composition & method & volume of the unit cell [Å³] \\
\hline
Y2C (R-3m, hexagonal axes, 9 atoms per cell) & experiment & 204 \\
CoVSb (half-Heusler, F-43m, 12 atoms per cell) & experiment & 195 \\
CsCuP3H8O13 (P-1, 52 atoms per cell, diffraction) & experiment & 606 \\
Tl2Ba2CuO6 (Tl-2201, tetragonal, I4/mmm, 22 atoms per cell, polycrystal, in multiphase sample, Tl-deficient, XRD) & experiment & 347 \\
Mg7Si2H6O14 (P63, 58 atoms per cell, diffraction) & experiment & 511 \\
C3H5O6N5 (P-1, 38 atoms per cell, 173 K, diffraction) & experiment & 374 \\
C7H12Si (C2/m, 80 atoms per cell, 173 K, diffraction) & experiment & 822 \\
USi2Ir2 (P4/nmm, 10 atoms per cell, diffraction) & experiment & 162 \\